r2SCAN+rVV10 with HSE06 band edges predicts that a CdCl2/PtSSe heterobilayer has a conduction band lineup (top layer measured from the bottom layer) of 0.347 eV.

PET-OMat-S (machine-learned potential) gives ferroelectric sodium nitrite (pressure: 2.5 GPa) a wavenumber of the lowest-lying optical phonon at the Brillouin zone centre (negative if imaginary) of 142.4 cm⁻¹.

r2SCAN gives hexagonal Zr3Co2NiAl3 [P-62m, #189] a volume per atom of 15.7 Å³/atom.

PET-MAD-S 1.6 (machine-learned potential) predicts that hexagonal KZnP [P-6m2, #187] has a volume per atom of 24.1 Å³/atom. When KZnP (P63/mmc) is measured, the volume is 24.48 Å³/atom (diffraction).

r2SCAN+rVV10 predicts that triclinic C16H10N4O4 [P-1, #2] has a mean Bader charge on carbon atoms of 0.55 e, a mean Bader charge on hydrogen atoms of 0.09 e, a mean Bader charge on oxygen atoms of -1.18 e and a mean Bader charge on nitrogen atoms of -1.24 e.

r2SCAN+U predicts that Cu3FeCmTi3O12 [R-3] has a total magnetization of 9 μB per formula unit and a magnetization of 0.51 T.

r2SCAN predicts that orthorhombic Sc5HfZn6 [Cmmm, #65] has a mean Sc Bader volume of 12.2 Å3, a mean Hf Bader volume of 18.1 Å3 and a mean Zn Bader volume of 23.5 Å3.

r2SCAN predicts that hexagonal Sc2Mn3Ni [P63/mmc, #194] has an absorption cross section per particle volume (C_abs/V) for a small sphere immersed in water, 400 to 700 nm of 16 μm²/μm³ and an absorption cross section per particle volume (C_abs/V) for a small sphere immersed in water, 700 to 1350 nm of 4.6 μm²/μm³.

r2SCAN+U predicts that orthorhombic Ba4MnTiO8 [Cmmm, #65] has an E_f of -2.97 eV atom⁻¹.

r2SCAN+rVV10 predicts that Im-3m Cr(110) on Pnma LaYO3(100) has a d_min (film–substrate) of 2.06 Å and an interface dipole (ID) of 2.71 eV.

r2SCAN predicts that rhombohedral Sr2LuSbO6 [R-3, #148] has a conduction-band effective mass of 0.41 m_0.

r2SCAN predicts that orthorhombic Nb5Ag [Cmmm, #65] has a ρλ along the worst axis of 10.7 ×10⁻¹⁶ Ω m².

r2SCAN predicts that tetragonal Ni4Rh5 [I4/mmm, #139] has a reflectivity (450 nm) of 70 %, a reflectivity (550 nm) of 74 %, a reflectivity (633 nm) of 76 % and a reflectivity (650 nm) of 76 %.

HSE06 gives tetragonal Ba3SnCl8 [I4/mmm, #139] a calculated lowest direct bandgap of 5.04 eV, a calculated band gap with SOC of 4.64 eV and a calculated direct band gap with SOC of 4.92 eV.

HSE06 gives C replacing As in rhombohedral ZnGa4As4S [R3m, #160] (Wyckoff position 3a (0, 0, 0.75)) a (-/0) defect level above the top of the valence band of 0.04 eV and a (-/0) defect level below the bottom of the conduction band of 1.39 eV.

r2SCAN predicts that K3MnCrO8 [R3m] has a C11 of 48.6 GPa, a C12 of 20.6 GPa, a C13 of 19.1 GPa, a C33 of 66.0 GPa, a C44 of 16.1 GPa and a C14 of -1.2 GPa.